[PET-MAD-S 1.6 (machine-learned potential)] hR3-CaSi2, at a pressure of 1 GPa: volume = 22 Å³/atom; vs measured: CaSi2 (P-3m1) at ambient pressure: volume = 22.25 Å³/atom (diffraction)
[r²SCAN+rVV10] CaAlGeH (P3m1): volume = 18 Å³/atom
[r2SCAN] V2GaAl5 (#115): volume = 14 Å³/atom
[PET-MAD-S 1.6+D3(BJ) (machine-learned potential)] magnesite (MgCO3) (#167), biaxial ε_∥ = +1%, (0001) plane: volume = 9 Å³/atom; vs measured: unstrained MgCO3 (R-3c): volume = 9.32 Å³/atom (diffraction)
[revPBE] AlBNAs (#160), biaxial ε_∥ = -3%, (0001) plane: volume = 12 Å³/atom
[PBE] LaPd (Pm-3m): volume = 25 Å³/atom
[PBE+SOC] Rb (Im-3m), -0.8% biaxial strain in the (001) plane: volume = 74 Å³/atom; vs measured: unstrained Rb (Im-3m): volume = 87.10 Å³/atom (5 K, diffraction)
[PBEsol] I2O5 (#14), biaxial ε_∥ = -1.5%, (010) plane: volume = 15 Å³/atom
[PBE] Ba2LaCuTe4 (#122): volume = 33 Å³/atom
[r²SCAN+rVV10] PbLaO2Cl (#107): volume = 20 Å³/atom
[r²SCAN+rVV10] wurtz-kesterite Li2ZnSnSe4: volume = 24 Å³/atom; vs measured: volume = 24.45 Å³/atom (296 K, diffraction)
[r²SCAN+U] Co3RuO6 (#146): volume = 10 Å³/atom
[r2SCAN] cubic antiperovskite Sr3SiO (Pm-3m), no spin: volume = 26 Å³/atom; vs measured: Sr3SiO (Pnma): volume = 25.54 Å³/atom (diffraction)
[r²SCAN+rVV10] CdTlAs (#62): volume = 25 Å³/atom
[r2SCAN] BaZnH4 (#216): volume = 15 Å³/atom
[PBEsol+D3(BJ)] A-La2O3: volume = 16 Å³/atom; vs measured: La2O3 (Ia-3): volume = 18.62 Å³/atom (diffraction)
[PBEsol] RhCuIn2 (P4/mmm): volume = 16 Å³/atom
[r2SCAN] Mn3GaN (#221): volume = 13 Å³/atom; vs measured: volume = 11.85 Å³/atom (diffraction)
[r2SCAN] PtGeSe (#29): volume = 19 Å³/atom; vs measured: volume = 18.24 Å³/atom (diffraction)
[r2SCAN] Mo2AlB2 (#127): volume = 11 Å³/atom
[Tersoff (force field)] zincblende SiGe (#216), biaxial ε_∥ = -1%, (001) plane: volume = 21 Å³/atom
[PBEsol] β-brass (CuZn) (#221), biaxial ε_∥ = -1%, (111) plane: volume = 12 Å³/atom; vs measured: unstrained CuZn (Pm-3m): volume = 12.77 Å³/atom (diffraction)
[r2SCAN] CaMg2Au (#63): volume = 24 Å³/atom
[r²SCAN+rVV10] MnO(H2AsO4)(OH) (P21): volume = 10 Å³/atom
[PBE] AlH3 (R-3c): volume = 9 Å³/atom; vs measured: AlH3 (Pnnm): volume = 9.52 Å³/atom (293 K, diffraction)
[r²SCAN+rVV10] Cs2NaPrI6 (#225): volume = 47 Å³/atom
[r2SCAN] Na2CoO3 (#36): volume = 14 Å³/atom
[PBEsol] ZnCd5S2Se4 (#146): volume = 26 Å³/atom
[PBEsol] Y2Mo3Sn4 (Immm): volume = 22 Å³/atom
[LDA] antifluorite K2Se (#225): volume = 34 Å³/atom; vs measured: volume = 37.69 Å³/atom (diffraction)
[r²SCAN+U] FeO2 (P2/c): volume = 10 Å³/atom; vs measured: FeO2 (P1): volume = 14.21 Å³/atom (diffraction)
[r²SCAN+rVV10] CsLuHf2O6 (#2): volume = 17 Å³/atom